Calculated properties

Compound; Space group; System; Theory; Remark; Result; measured
tetragonal KMg₄SbBi₂; P4/mmm, tetragonal; ε = +2.4% along [001], all other strain components zero; PET-OMAD-S (machine-learned potential); -; lowest Γ-point phonon frequency excluding acoustic modes (imaginary reported as negative) 41.73 cm^-1; -
rhombohedral SiP; R3̄m, rhombohedral; 1.5 GPa; rev-vdW-DF2; -; lowest Γ-point phonon frequency excluding acoustic modes (imaginary reported as negative) 105.5 cm^-1; -
trigonal HfSi₂C₃; P3m1, trigonal; -; r²SCAN+D3(BJ)-ATM; -; "lowest Γ-point phonon frequency excluding acoustic modes (imaginary reported as negative) -30.77 cm^-1; mean electronic dielectric constant ε_∞ 10.12; n_avg (long-wavelength limit, mean over directions) 3.181"; -
rhombohedral GePTe₃; R3̄, rhombohedral; -1.5% biaxial strain parallel to (0001); PET-OMAD-S+D3(BJ) (machine-learned potential); -; lowest Γ-point phonon frequency excluding acoustic modes (imaginary reported as negative) 29.01 cm^-1; -
trigonal Sr₂CaO₃; P3̄m1, trigonal; (0001)-plane biaxial strain: +1%, cell clamped out of plane; PBEsol; -; lowest Γ-point phonon frequency excluding acoustic modes (imaginary reported as negative) 95.91 cm^-1; -
cubic AgSn₂; Fm3̄m, cubic; -; LDA; -; lowest Γ-point phonon frequency excluding acoustic modes (imaginary reported as negative) 99.10 cm^-1; -
monoclinic Ti₂Cu; P2₁/m, monoclinic; -; PET-MAD-S 1.6 (machine-learned potential); doubtful; lowest Γ-point phonon frequency excluding acoustic modes (imaginary reported as negative) 87.08 cm^-1; -
rhombohedral Rb₃LaCl₆; R3̄, rhombohedral; -; WC; -; lowest Γ-point phonon frequency excluding acoustic modes (imaginary reported as negative) 48.52 cm^-1; -
tetragonal TiV₃Co₈; P4̄m2, tetragonal; -; PET-OMat-S (machine-learned potential); -; lowest Γ-point phonon frequency excluding acoustic modes (imaginary reported as negative) -70.07 cm^-1; -
cubic Ta₃Hg; Pm3̄n, cubic; -; PBEsol; -; lowest Γ-point phonon frequency excluding acoustic modes (imaginary reported as negative) 63.75 cm^-1; -
B19 MoRh; Pmma; +1.5% shear strain between [100] and [001]; r2SCAN; -; lowest Γ-point phonon frequency excluding acoustic modes (imaginary reported as negative) 89.99 cm^-1; -
monoclinic Pb₂Sn₂Se₂STe; Cm, monoclinic; (001)-plane biaxial strain: +3%, cell clamped out of plane; PET-OMat-S (machine-learned potential); -; lowest Γ-point phonon frequency excluding acoustic modes (imaginary reported as negative) 23.81 cm^-1; -
rhombohedral MgCd₄SSe₄; R3m, rhombohedral; -; PBEsol; -; lowest Γ-point phonon frequency excluding acoustic modes (imaginary reported as negative) 24.17 cm^-1; -
tetragonal La₄Rh₄PbSi₃; I4mm, tetragonal; -; HSE06; -; lowest Γ-point phonon frequency excluding acoustic modes (imaginary reported as negative) 75.86 cm^-1; -
orthorhombic NbNiIrPt; Pmmm, orthorhombic; -; r2SCAN; -; lowest Γ-point phonon frequency excluding acoustic modes (imaginary reported as negative) 75.76 cm^-1; -
Hf3Ti3Ir2; R32; -; MACE-MPA-0 (machine-learned potential); doubtful: it relaxed to a cell whose proportions differ from the given one's by over 8%; lowest Γ-point phonon frequency excluding acoustic modes (imaginary reported as negative) 31.99 cm^-1; -
tetragonal Ti₅Co; P4/mmm, tetragonal; -; r2SCAN; -; lowest Γ-point phonon frequency excluding acoustic modes (imaginary reported as negative) 109.4 cm^-1; -
monoclinic In₄AlP₂Sb₃; C2, monoclinic; -; PET-OMAD-S (machine-learned potential); -; lowest Γ-point phonon frequency excluding acoustic modes (imaginary reported as negative) 49.51 cm^-1; -
tetragonal Sc₃ZnAl₂; P4/mmm, tetragonal; -1.5% biaxial strain parallel to (110); HSEsol; -; lowest Γ-point phonon frequency excluding acoustic modes (imaginary reported as negative) 126.2 cm^-1; -
hexagonal HfTe₂; P6₃mc, hexagonal; -; rVV10; -; lowest Γ-point phonon frequency excluding acoustic modes (imaginary reported as negative) 16.66 cm^-1; -
gamma-Ge₃N₄; Fd3̄m, cubic; -; r²SCAN+D3(BJ); -; "lowest Γ-point phonon frequency excluding acoustic modes (imaginary reported as negative) 156.8 cm^-1; mean electronic dielectric constant ε_∞ 6.246; n_avg (long-wavelength limit, mean over directions) 2.499; birefringence n_∥ − n_⊥ relative to the optic axis 0.000"; refractive index = 2.4 (Brillouin scattering combined with laser ultrasonics)
trigonal InAl₃As₃Bi; P3m1, trigonal; -; BEEF-vdW; -; lowest Γ-point phonon frequency excluding acoustic modes (imaginary reported as negative) 34.11 cm^-1; -
tetragonal BaCdAsH; P4/nmm, tetragonal; -; r2SCAN; -; lowest Γ-point phonon frequency excluding acoustic modes (imaginary reported as negative) 59.40 cm^-1; -
rhombohedral FrKI₂; R3̄m, rhombohedral; -; HSE06; -; lowest Γ-point phonon frequency excluding acoustic modes (imaginary reported as negative) 42.51 cm^-1; -